Task: estimate the a learned potential, harmonic, on a structure that the potential relaxed and DFT didn't result for CrNbO₄ (chromium orthoniobate) (space group #109).
Answer: MLIP ratio of the top to the bottom of the first phonon gap (1 if gapless) 1.04, ZPE (MLIP) 74.4 meV/atom and MLIP vibrational entropy S_vib at 298 K 96.6 J/(mol K)

Q: What does r2SCAN give for Pd₈Al₂₁ alloyed with Co at 5 of 16 Pd positions and Ga at 21 of 42 Al positions (remark: it fails the test of stability)?
A: The relative formation volume is -9.41 %, the formation enthalpy is -0.416 eV/atom and the energy above competing phases is 0.059 eV/atom.

Q: What does PBEsol+DMFT at 600 K, paramagnetic give for layered perovskite Sr₂MoO₄?
A: The mass enhancement m*/m from DFT+DMFT is 2.22, the γ_DMFT per f.u. is 15.2 mJ/(mol K²), the equal-time local moment from DMFT is 1.896 Bohr magnetons, the local magnetic moment at long times in dynamical mean-field theory is 0.99 Bohr magnetons and the paramagnetic DMFT band gap is 0.0 eV.
Experimentally, Sr2MoO4 (I4/mmm) has a Sommerfeld coefficient of 11.97 mJ/(mol K²) (below 10 K, by heat-pulse calorimetry, on a polycrystal) and a band gap of 0 eV (a metal, no gap).

Task: estimate the r²SCAN, harmonic result for Cu1 K1 S2 (space group #63) (element: Cu).
Answer: r2SCAN ratio of the top to the bottom of the first phonon gap (1 if gapless) 1.29, ZPVE (r²SCAN) 34.7 meV/atom, lattice vibrational entropy (r2SCAN, T = 298 K) 139.2 J/(mol K), copper phonon band centre ωav (r2SCAN) 204 cm⁻¹, mean force constant of Cu (r2SCAN) 225 N/m and square root of the one-axis MSD of copper atoms at 0 K calculated with the r²SCAN functional 0.0494 Å

Q: What does r2SCAN give for In3 Rh1 (space group #136)?
A: The constant-pressure heat capacity at 300 K is 98.4 J/(mol K), the heat capacity per unit mass at 300 K is 0.220 J g⁻¹ K⁻¹ and the electronic specific heat Cel is 0.8 J/(mol K).

Task: estimate the PBEsol+DMFT result for Sc6RuSe2 (space group P-62m).
Answer: coefficient of the T-linear term in the electronic heat capacity 17.541 mJ/(mol K²)

Task: estimate the PBEsol+DMFT result for Ag1 Hf3 Mn2 (space group #123).
Answer: coefficient of the T-linear term in the electronic heat capacity 16.902 mJ/(mol K²)

Task: estimate the r2SCAN result for Ag1 Ru2 Y4 (space group #166).
Answer: ΔE_hull 64 meV/atom, cohesive energy of the solid 4.87 eV atom⁻¹, electronic DOS g(EF) 0.51 per eV per atom, γ_bare 8.40 mJ/(mol K²) and density 6.83 g cm⁻³

Task: estimate the PBEsol+DMFT result for alpha-titanium (Ti) (uniaxial strain ∥ [0001]: -2%).
Answer: coefficient of the T-linear term in the electronic heat capacity 2.566 mJ/(mol K²)
Measurements on unstrained Ti (hcp, P63/mmc) find a Sommerfeld coefficient of 3.32 mJ/(mol K²).

Task: estimate the r2SCAN result for Sb3 Si3 Zr10 (space group #189).
Answer: ΔE_hull 83 meV/atom, cohesive energy of the solid 5.71 eV atom⁻¹, electronic DOS g(EF) 0.55 per eV per atom, γ_bare 20.8 mJ/(mol K²), density 6.77 g cm⁻³ and formation energy per atom including spin-orbit coupling -0.797 eV atom⁻¹

Task: estimate the r2SCAN result for Cu₉Al₄ with 8 of 36 Cu atoms replaced by Ni.
Answer: relative formation volume -4.76 %, formation enthalpy -0.298 eV/atom and energy above competing phases 0.034 eV/atom

Task: estimate the r2SCAN result for double perovskite La₂ZnIrO₆.
Answer: CV at 50 K 41 J/(mol K), CV at 100 K 100 J/(mol K), CV at 200 K 173 J/(mol K), CV at 298 K 206 J/(mol K), CV at 600 K 237 J/(mol K) and CV at 1000 K 245 J/(mol K)

Task: estimate the PBEsol+DMFT result for KCu4P3 (space group R-3m).
Answer: coefficient of the T-linear term in the electronic heat capacity 8.320 mJ/(mol K²)

Task: estimate the PBEsol+DMFT result for B19 TiPd.
Answer: coefficient of the T-linear term in the electronic heat capacity 7.066 mJ/(mol K²)

Q: What does r²SCAN+rVV10 give for alpha-As2Te3 (space group C2/m)?
A: The S_vib(50 K) is 41.0 J/(mol K), the S_vib(100 K) is 98.5 J/(mol K), the S_vib(200 K) is 175.0 J/(mol K), the S_vib(298 K) is 222.5 J/(mol K), the S_vib(600 K) is 308.5 J/(mol K) and the S_vib(1000 K) is 372.0 J/(mol K).
As measured, it has a standard entropy of 54.1 cal/(mol K) (298 K).

Task: estimate the r2SCAN result for Ca2 Ge4 Pt3 Ru1 (space group #115).
Answer: ΔE_hull 0.0 meV/atom, cohesive energy of the solid 5.10 eV atom⁻¹, electronic DOS g(EF) 0.38 per eV per atom, γ_bare 9.0 mJ/(mol K²), density 9.54 g cm⁻³ and formation energy per atom including spin-orbit coupling -0.785 eV atom⁻¹